Computed values

formula  symmetry  system  expt.  functional  remark  result
A15 HgTi₃  -  -  -  RPBE  -  D(E) averaged from about 0.2 eV below to about 0.2 eV above EF 0.919 states/eV per atom
La₃NSc  Pm3̄m, #221  -  -  LDA+SOC  -  D(E) averaged from about 0.2 eV below to about 0.2 eV above EF 1.088 states/eV per atom
vanadium trialuminide  I4/mmm, #139  at the lattice parameters of NbAl₃  -  r2SCAN meta-GGA  -  D(E) averaged from about 0.2 eV below to about 0.2 eV above EF 0.175 states/eV per atom; mean carrier speed at the Fermi energy 2.172 10⁵ m/s
CsCl-type RhY  -  -  -  optB88-vdW  -  D(E) averaged from about 0.2 eV below to about 0.2 eV above EF 0.544 states/eV per atom; mean carrier speed at the Fermi energy 4.742 10⁵ m/s
C₃V₂Zr  I4/mmm, #139  -  -  DFT (PBEsol)  -  D(E) averaged from about 0.2 eV below to about 0.2 eV above EF 0.553 states/eV per atom; G_VRH 183.8 GPa; modulus of elasticity (Hill average) 449.3 GPa; single-crystal elastic constant C11 502.9 GPa; single-crystal elastic constant C12 182.8 GPa; single-crystal elastic constant C13 116.4 GPa
C₂Ta  P6/mmm, #191  at the lattice parameters of TaB₂  -  TPSS  -  D(E) averaged from about 0.2 eV below to about 0.2 eV above EF 0.466 states/eV per atom; mean carrier speed at the Fermi energy 8.067 10⁵ m/s
CuRuW₂  I4/mmm, #139  -  -  DFT (PBEsol)  -  D(E) averaged from about 0.2 eV below to about 0.2 eV above EF 0.816 states/eV per atom; mean carrier speed at the Fermi energy 3.406 10⁵ m/s; G_VRH 99.56 GPa; modulus of elasticity (Hill average) 268.0 GPa; single-crystal elastic constant C11 349.6 GPa; single-crystal elastic constant C12 299.3 GPa
AgAl  I4₁/amd, #141  -  -  optB88-vdW  -  D(E) averaged from about 0.2 eV below to about 0.2 eV above EF 0.360 states/eV per atom; mean carrier speed at the Fermi energy 10.45 10⁵ m/s
Mo₂NbTi  Fm3̄m, #225  -  -  DFT (PBE)  doubtful  D(E) averaged from about 0.2 eV below to about 0.2 eV above EF 1.093 states/eV per atom
PdTe2  P-3m1  +1.2% biaxial strain in the (0001) plane  -  DFT (PBEsol)  -  D(E) averaged from about 0.2 eV below to about 0.2 eV above EF 0.483 states/eV per atom; mean carrier speed at the Fermi energy 6.546 10⁵ m/s; total energy per atom referenced to zero strain 2.576 meV/atom; average in-plane stress (tensile positive) 1.447 GPa
sodium  Im3̄m, #229  -  shear modulus = 2.52 GPa (bcc), Young's modulus = 6.8 GPa (bcc, 298 K), C11 = 7 GPa (bcc, single crystal, 298 K), C12 = 6.1 GPa (single crystal, 300 K)  DFT (PBEsol)  -  D(E) averaged from about 0.2 eV below to about 0.2 eV above EF 0.463 states/eV per atom; mean carrier speed at the Fermi energy 10.54 10⁵ m/s; G_VRH 2.73 GPa; modulus of elasticity (Hill average) 7.33 GPa; single-crystal elastic constant C11 8.65 GPa; single-crystal elastic constant C12 7.31 GPa
B2 YZn  Pm-3m  -  -  DFT-LDA  -  D(E) averaged from about 0.2 eV below to about 0.2 eV above EF 1.181 states/eV per atom; mean carrier speed at the Fermi energy 2.736 10⁵ m/s
α-diplatinum silicide  -  at p = 1.5 GPa  -  DFT (PBEsol)  -  D(E) averaged from about 0.2 eV below to about 0.2 eV above EF 0.247 states/eV per atom; mean carrier speed at the Fermi energy 10.50 10⁵ m/s; unscreened plasma energy averaged over polarisation directions 7.248 eV; intraband plasma frequency ωp (E ∥ ab) 6.044 eV; c-axis Drude plasma frequency 9.195 eV; product of resistivity and electron mean free path, averaged over directions 10.88 10⁻¹⁶ Ω m²
ZrMoN2  P-6m2  -  -  r2SCAN meta-GGA  -  D(E) averaged from about 0.2 eV below to about 0.2 eV above EF 0.351 states/eV per atom; mean carrier speed at the Fermi energy 2.547 10⁵ m/s; G_VRH 143.7 GPa; modulus of elasticity (Hill average) 370.6 GPa; single-crystal elastic constant C11 498.5 GPa; single-crystal elastic constant C12 184.1 GPa
CuRh  P3m1, #156  at the lattice parameters of AlCu  -  DFT-LDA  -  D(E) averaged from about 0.2 eV below to about 0.2 eV above EF 1.142 states/eV per atom; mean carrier speed at the Fermi energy 3.073 10⁵ m/s
Cu₃Ni₃Sn₂  P6̄m2, #187  -  -  DFT (PBEsol)  -  D(E) averaged from about 0.2 eV below to about 0.2 eV above EF 0.544 states/eV per atom; G_VRH 57.58 GPa; modulus of elasticity (Hill average) 154.3 GPa; single-crystal elastic constant C11 224.8 GPa; single-crystal elastic constant C12 123.8 GPa; single-crystal elastic constant C13 120.2 GPa
perovskite AlCTi₃  -  -  -  DFT (PBE)  -  D(E) averaged from about 0.2 eV below to about 0.2 eV above EF 0.609 states/eV per atom
trigonal barium disilicide  -  -  -  DFT (PBEsol)  -  D(E) averaged from about 0.2 eV below to about 0.2 eV above EF 0.358 states/eV per atom; mean carrier speed at the Fermi energy 5.897 10⁵ m/s; unscreened plasma energy averaged over polarisation directions 4.075 eV; intraband plasma frequency ωp (E ∥ ab) 4.361 eV; c-axis Drude plasma frequency 3.432 eV; product of resistivity and electron mean free path, averaged over directions 20.61 10⁻¹⁶ Ω m²
Ta  Im-3m  +0.75% biaxial strain in the (001) plane  unstrained Ta (Im-3m): plasma energy = 6.2 eV, plasma energy = 7.2 eV (295 K, Drude fit)  DFT (PBEsol)  -  D(E) averaged from about 0.2 eV below to about 0.2 eV above EF 1.317 states/eV per atom; mean carrier speed at the Fermi energy 6.064 10⁵ m/s; unscreened plasma energy averaged over polarisation directions 9.022 eV; intraband plasma frequency ωp (E ∥ ab) 8.956 eV; c-axis Drude plasma frequency 9.153 eV; product of resistivity and electron mean free path, averaged over directions 4.160 10⁻¹⁶ Ω m²
niccolite (nickel arsenide)  -  -  -  r2SCAN meta-GGA  -  D(E) averaged from about 0.2 eV below to about 0.2 eV above EF 0.495 states/eV per atom; mean carrier speed at the Fermi energy 5.858 10⁵ m/s
Ga₂PSb  R3̄m, #166  -  -  r2SCAN meta-GGA  -  D(E) averaged from about 0.2 eV below to about 0.2 eV above EF 0.412 states/eV per atom; mean carrier speed at the Fermi energy 9.391 10⁵ m/s; unscreened plasma energy averaged over polarisation directions 7.616 eV; intraband plasma frequency ωp (E ∥ ab) 7.803 eV; c-axis Drude plasma frequency 7.228 eV; product of resistivity and electron mean free path, averaged over directions 9.425 10⁻¹⁶ Ω m²
C₄Hf₃Zr  Pmmm, #47  -  -  LDA (VWN)  -  D(E) averaged from about 0.2 eV below to about 0.2 eV above EF 0.147 states/eV per atom
N₂TaV  Pmm2, #25  -  -  DFT (PBE)  -  D(E) averaged from about 0.2 eV below to about 0.2 eV above EF 0.093 states/eV per atom
AlCuPt  P3m1, #156  -  -  RPBE  -  D(E) averaged from about 0.2 eV below to about 0.2 eV above EF 0.440 states/eV per atom; mean carrier speed at the Fermi energy 7.083 10⁵ m/s; unscreened plasma energy averaged over polarisation directions 7.021 eV; intraband plasma frequency ωp (E ∥ ab) 6.632 eV; c-axis Drude plasma frequency 7.742 eV; product of resistivity and electron mean free path, averaged over directions 8.194 10⁻¹⁶ Ω m²